Calculated properties

Ge₅SiN₈ (R-3m, No. 166); M11-L; hole effective mass (harmonic mean over directions) 0.859 m0
Sr₂Zn₅Ge₃ (P4mm, No. 99); DFT (r2SCAN); nearest-neighbour Zn–Ge distance 2.54 Å; first-neighbor distance r(Ge–Ge) 2.56 Å; first-neighbor distance r(Zn–Zn) 2.56 Å; nearest-neighbour Sr–Ge distance 3.26 Å
1T-ZrTe2 (P-3m1), at 600 K; r²SCAN+rVV10; third-order anharmonic force in classically sampled thermal configurations as a percent of the harmonic force 27; four-phonon share of heat-carrying phonon scattering in per cent 10; tunnelling contribution as a percentage of thermal conductivity 2
Sr2O(O3) (Cm); hybrid DFT (HSE06); computed energy gap 4.69 eV
Tl₂CdSiS₄ (I-42m, No. 121); r²SCAN+rVV10 shifted to the HSE06 gap; refractive index perpendicular to the c axis at 589 nm 2.84; refractive index nc at 589 nm 3.03
CuCo₂F₉ (C2, No. 5); r²SCAN+U and HSE06; optical dielectric constant 3.23; ionic dielectric constant 4.46; refractive index (RI) 1.80; optical anisotropy Δn 0.018; sub-bandgap reflectance 0.081; optical polarizability 16.5 Å³ per formula unit
Li₈PtO₆ (R-3, No. 148); DFT (r2SCAN); nearest-neighbour Li–O distance 1.87 Å; nearest-neighbour Pt–O distance 2.06 Å
L21 Co₂ZrAl; r²SCAN + spin-orbit coupling; μ_orb of Co (spins ∥ c) 0.041 μ_B; orbital contribution to the Co magnetic moment with spins oriented along the a axis 0.043 μ_B
Ca2PdZn2P3 (P63/mmc); DFT (r2SCAN); plasma frequency ωp 3.13 eV; RMS Fermi velocity 6.24 ×10⁵ m/s; ρ0λ product 39.5 ×10⁻¹⁶ Ω m²; lowest Drude plasma frequency 0.37 eV; maximum plasma energy ħω_p 3.82 eV; electrical resistivity times electron mean free path (ρ·λ) for transport along the best axis 26.5 ×10⁻¹⁶ Ω m²
Nd₃CuSiS₇ (P6₃, No. 173); DFT (r2SCAN) (remark: 4f levels left out); energy above the convex hull 0.0 meV per atom; calculated density 4.78 g/cm3; vs observed: density 4.901 g/cm³ (hexagonal, X-ray density from lattice parameters)
Cs₂KVF₆ (R-3m, No. 166); r²SCAN+U; average partial charge on cesium by Bader partitioning 0.92 e; average partial charge on potassium by Bader partitioning 0.89 e; average partial charge on vanadium by Bader partitioning 2.11 e; average partial charge on fluorine by Bader partitioning -0.81 e
Pd₂Ga₂Al (P-3m1, No. 164); DFT (r2SCAN); N(E) within ~0.4 eV of EF 0.232 states/eV per atom
Y₄AuInO (Cmcm, No. 63); DFT (r2SCAN); computed E_gap with SO coupling 0.00 eV
Pd₅Sn (C2/m, No. 12); DFT (r2SCAN); mean atoms-in-molecules (AIM) basin volume for Pd 15.7 Å³; mean atoms-in-molecules (AIM) basin volume for Sn 15.2 Å³
(10-11)-oriented Ti surface (P6/mmm, No. 191), 6.8 Å slab; hybrid DFT (HSE06); computed energy gap 0.00 eV; vs observed: bulk Ti (P63/mmc): band gap 0 eV (a metal, no gap)
Cu₂AlSe₂S (Cc, No. 9); DFT (r2SCAN); nearest-neighbour Al–S distance 2.30 Å; nearest-neighbour Cu–S distance 2.30 Å; nearest-neighbour Cu–Se distance 2.37 Å
CrPt2Cu (I4/mmm); DFT (r2SCAN); absolute value of eQV_zz/h at the copper nucleus 11.3 MHz; highest Cu NQR frequency 5.65 MHz
DyIBr₂ (C2/m, No. 12); r²SCAN+rVV10 shifted to the HSE06 gap; static index of refraction (electronic only) 1.95; optical dielectric constant 3.79; real part of the complex refractive index at 589 nm 2.01; static electronic birefringence 0.066; 589 nm birefringence 0.080; reciprocal dispersive power 22
hexagonal Na₃P (0001) covered by hexagonal AuSn (10-11), coincidence cell 3; r²SCAN+rVV10; minimum interfacial distance 2.35 Å; interface dipole (ID) 2.38 eV
MnFe₁₄Ir (Cmmm, No. 65); r²SCAN + spin-orbit coupling; net spin magnetization 2.51 T
MgCdCr₄Se₈ (F-43m, No. 216); DFT (r2SCAN); valence band effective density of states Nv at 300 K 2.6e+20 cm^-3; energy offset ΔE to the next same-spin valence band 0.00 eV; absolute energy difference between the majority- and minority-spin VBMs 0.11 eV
Al₄N₂PAs (P3m1, No. 156), using the Ga₄N₂PAs cell parameters; DFT (r2SCAN); lowest ω_opt(Γ) (< 0 if imaginary) 74.63 cm⁻¹
CaFeOSe (Pnma, No. 62); DFT (r2SCAN); principal EFG component Vzz at the Ca site -3.07 ×10²¹ V/m²; Ca quadrupolar asymmetry parameter ηQ 0.42; absolute value of eQV_zz/h at the calcium nucleus 3.03 MHz; highest Ca NQR frequency 0.638 MHz; principal EFG component Vzz at the Fe site 5.59 ×10²¹ V/m²; Fe quadrupolar asymmetry parameter ηQ 0.06
CaI2 (P-3m1), at 300 K; r²SCAN+rVV10; 50% quantile of the κL-weighted phonon frequency distribution for a 100 nm grain size 42 cm⁻¹; 90% quantile of the κL-weighted phonon frequency distribution for a 100 nm grain size 90 cm⁻¹
Hf₀.₆₁₉Cr₀.₃₈₁Se₂ (P-3m1, No. 164), random solid solution; r²SCAN+rVV10; formation energy -1.18 eV/atom
Sr₂CuI₆ (C2/m, No. 12); hybrid DFT (HSE06) (remark: doubtful: it includes the strain energy of another functional's geometry); formation energy -1.33 eV/atom
Sn₀.₂₅₇Ba₀.₇₄₃Te (Fm-3m, No. 225), random solid solution; r²SCAN+rVV10; volume per atom 40.7 Å³/atom
DyAgSe₂ (I4₁md, No. 109); DFT (r2SCAN) (remark: 4f levels left out); computed energy gap 0.98 eV
CuNi5Se8 (F-43m); DFT (r2SCAN); electronic DOS at the Fermi energy 0.51 per eV per atom
FeTi₂BiO₆ (I4mm, No. 107); DFT (r2SCAN); formation energy -2.35 eV/atom
Ca2Ag4F9 (C2/c); DFT (r2SCAN); ρλ figure of merit along the worst transport axis 327 ×10⁻¹⁶ Ω m²; current spin polarisation P -100 %
Na3Pu4O12 (P-1); DFT (r2SCAN); hole mass mh at 5 degrees from [101] 1.7 m0; hole mass mh at 5 degrees from [011] 7.1 m0; hole mass mh at 6 degrees from [110] 16 m0